Computed values

rev-vdW-DF2 gives ordered Ga$_{0.5}$In$_{0.5}$N (No. 122) (remark: doubtful: the gap is so narrow that the bands may be inverted) a CBM effective mass of 0.03 mₑ.

r²SCAN predicts that BaPbO2 (C2/c) has a largest principal effective mass of holes of 3.63 mₑ, a VB1–VB2 splitting at the VBM of 0.58 eV, a minimum energy separation to the next conduction band for states near the CBM of 1.15 eV, a minimum VB1–VB2 splitting over states near the VBM of 0.35 eV, a magnitude of the exchange splitting of the conduction band edge of 0.00 eV and an abs(E$_v$↑ − E$_v$↓) of 0.00 eV.

PBEsol+DMFT at 600 K with a fixed double counting, paramagnetic predicts that Co8Ni3Cu3 (P4/mmm) (double counting: fixed, kelvin: 600) has a DMFT-calculated electronic gap of the paramagnet of 0.0 eV, a ratio of the DMFT effective mass to the band mass of 2.3, an electronic specific heat coefficient γ per formula unit from dynamical mean-field theory of 217.6 mJ/(mol K²), a largest long-lived local moment along one axis in paramagnetic DMFT of 0.9 μB and a largest equal-time local moment ⟨m_z²⟩^(1/2) from dynamical mean-field theory (DMFT) of 1.65 μB.

r2SCAN, quasi-harmonic to first order predicts that In$_2$Y (No. 74) has a mean linear thermal expansion coefficient at room temperature from r2SCAN of 15.4 ×10⁻⁶ K⁻¹, a linear thermal expansivity α averaged from 300 K to 1000 K using the r2SCAN meta-GGA of 15.8 ×10⁻⁶ K⁻¹, an average Grüneisen parameter at room temperature (r2SCAN) of 1.75 and an isochoric temperature derivative of pressure at room temperature from r2SCAN of 2.79 MPa/K.

GGA-PBEsol predicts that AuPd$_2$Lu (No. 123) has a D$_{calc}$ of 14.48 g cm⁻³ and a DOS(E$_F$) of 0.17 per eV per atom.

r²SCAN predicts that Co$_2$Fe$_3$W$_4$Si$_3$ (No. 38) has a formation energy per atom of -0.21 eV per atom.

GGA-PBEsol predicts that ε-TiH$_2$ (No. 139) has an average DOS within approximately ±0.2 eV of the Fermi level of 0.395 states/eV per atom, a polycrystalline shear modulus in the Voigt-Reuss-Hill approximation of 22.61 GPa, an E$_{VRH}$ of 64.60 GPa, a stiffness matrix element C11 of 231.1 GPa, a stiffness matrix element C12 of 113.2 GPa and a stiffness matrix element C13 of 129.6 GPa.

PBEsol with the coupling to phonons gives Tl$_2$Pt (No. 140) a γ of 4.29 mJ/(mol K²).

a learned potential, harmonic, on a structure that the potential relaxed and DFT didn't gives Bi$_2$PbTeO$_6$ (No. 36) a lowest Γ-point optical phonon frequency from a machine-learned potential (negative if imaginary) of 37 cm-1, a MLIP highest zone-center phonon frequency without the non-analytical correction of 709 cm-1, a minimum phonon frequency over cell-doubling q-points with a machine-learned interatomic potential (negative values denote imaginary frequencies) of 33 cm-1, a frequency of the most unstable phonon mode with a machine-learned interatomic potential (negative, or 0 if all modes are stable) of 0 cm-1, a MLIP maximum phonon frequency of 714 cm-1 and a mean phonon frequency ⟨ω⟩ (MLIP) of 268 cm-1.

optB88-vdW gives pyrite-type RuSe$_2$ a computed band gap of 0.25 eV. As measured, it has a band gap of 0.76 eV (single crystal, optical absorption).

HSE gives ordered Cs$_{0.5}$K$_{1.5}$O (No. 164) a volume per atom of 27.2 A^3/atom.

r2SCAN+U predicts that MnNi$_2$Li$_2$O$_5$ (No. 12) has a D$_{calc}$ of 5.09 g cm⁻³ and a formation energy with respect to competing phases of 32 meV per atom.